{"compound": "Al3 N6 Sc2 Y1", "space_group": "P3m1, #156", "method": "N12", "computed energy band gap [eV]": 0.2}
{"compound": "MnMoBO4", "space_group": "P21", "method": "HSE06", "computed energy band gap [eV]": 3.2}
{"compound": "C8H9NO9Zn", "space_group": "P-1, #2", "method": "HSE06", "computed energy band gap [eV]": 3.7}
{"compound": "alpha-dibismuth trimolybdenum dodecaoxide", "method": "BEEF-vdW", "remark": "it relaxed far from the starting structure", "computed energy band gap [eV]": 2.9, "observed": "band gap = 2.88 eV"}
{"compound": "Ba3Fe2RhO9", "space_group": "P-3m1", "method": "r2SCAN+U", "computed energy band gap [eV]": 0.5}
{"compound": "ordered K0.5Rb0.5CdIrCl6", "space_group": "C2, #5", "system": "+2% uniaxial deformation along [100]", "method": "r2SCANh", "computed energy band gap [eV]": 3.5}
{"compound": "Ti2NbAl9", "space_group": "Immm", "method": "HSE12s", "computed energy band gap [eV]": 0.0}
{"compound": "tetragonal SrTiO3", "space_group": "I4/mcm", "method": "HSE06", "computed energy band gap [eV]": 3.4, "observed": "band gap = 3.26 eV (perovskite, single crystal, 3 K, optical absorption)"}